PET-OMat-S (machine-learned potential) run on YbNi₂Ge₂ [No. 139], neutral boron in an interstitial position (Bᵢ), 25-site supercell, all Δμ = 0 relative to the elemental phases finished: formation energy E_f = 1.6 eV
r²SCAN+U+rVV10 run on CoMoO₄Cl [No. 129] finished: ΔEf = -1.4 eV/atom
r²SCAN+U+rVV10 run on Rb₂WBr₄F₂ [No. 12] finished: electron effective mass me* along the a direction = 10 m_0, me* along b = 24 m_0
GGA-PBEsol run on MgZn₅Se₆ [No. 156] finished: elastic constant C13 = 37.75 GPa, elastic constant C33 = 112.1 GPa, elastic constant C44 = 20.32 GPa, VRH Poisson's ratio = 0.321, polycrystalline longitudinal sound velocity = 4.380 km/s, vt (polycrystal) = 2.248 km/s
r2SCAN meta-GGA run on Na3LuSi2O7 [P63/m] finished: occupation n_5d per Lu atom = 1.2, centroid of the occupied Lu 5d PDOS (E_VBM = 0) = -2.65 eV, occupation n_4f per Lu atom = 14, centroid of the occupied Lu 4f PDOS (E_VBM = 0) = -1.17 eV, occupation n_3p per Si atom = 0.9, centroid of the occupied Si 3p PDOS (E_VBM = 0) = -3.65 eV
SOGGA11 run on rutile germania [No. 136], +3% [001]/[110] shear strain (remark: without LO-TO splitting) finished: highest phonon wavenumber at q = 0 (without LO–TO splitting) = 809 1/cm; vs experiment: unstrained GeO2 (rutile, P42/mnm): highest zone-centre phonon 870 cm⁻¹ (single crystal, nonpolarized backscattering Raman)
r2SCAN meta-GGA run on Y₅ScAl₄ [No. 123] finished: μ_Sc = 0.85 μB
r2SCAN meta-GGA run on CaY₂F₈ [No. 8] finished: principal EFG component Vzz at the Ca site = 2.42 ×10²¹ V/m², quadrupole asymmetry parameter for calcium = 0.41, modulus of the calcium nuclear quadrupole coupling e²Qq/h = 2.39 MHz, highest Ca NQR frequency = 0.503 MHz, principal EFG component Vzz at the Y site = 7.25 ×10²¹ V/m², quadrupole asymmetry parameter for yttrium = 0.17
HSE06 hybrid DFT run on CaMg2Ag3 [P4/mmm] finished: lowest zone-centre optic mode frequency (negative when imaginary) = 66.64 1/cm
r²SCAN + SOC run on Pb₂Hg₄O(NO₃)₆ [No. 227] finished: SOC-induced valence-band spin splitting = 0.00 meV, spin-splitting parameter α of the valence band = 0.00 eV Å, CB spin splitting = 0.00 meV, conduction-band spin-splitting coefficient α = 0.00 eV Å
r²SCAN+SOC run on KNiF2Cl2 [P4/mmm] finished: near-Fermi-level density of states (DOS, window half-width ≈ 0.2 eV) = 0.211 states/eV per atom
r²SCAN+rVV10 run on PuHICl [No. 160] finished: valence-band hole effective mass within the ab plane = 26 m_0